crystal  symmetry  functional  result  experimental value
Ga₆PtCa  P4/mmm, no. 123  DFT (r2SCAN)  rigidity modulus 27.3 GPa; E-modulus 73.6 GPa; Poisson's ratio 0.35; calculated density 7.22 g/cm3; K 80.0 GPa; universal anisotropy index A^U 0.29  -
beta-NbBiO₄  -  DFT (r2SCAN)  rigidity modulus 49 GPa; E-modulus 123 GPa  -
La₂Sb₂O₇  P1, no. 1  DFT (r2SCAN)  rigidity modulus 55.7 GPa; E-modulus 141 GPa; Poisson's ratio 0.26; calculated density 6.33 g/cm3; K 97.7 GPa; universal anisotropy index A^U 0.26  -
In₄Se₃  Pnnm, no. 58  r2SCAN+rVV10  rigidity modulus 18.4 GPa; E-modulus 46.7 GPa; Poisson's ratio 0.27; calculated density 5.96 g/cm3; K 32.8 GPa; universal anisotropy index A^U 0.86  Young's modulus 47 GPa (ultrasonic pulse-echo), Poisson's ratio 0.25 (powder, ultrasonic sound velocities)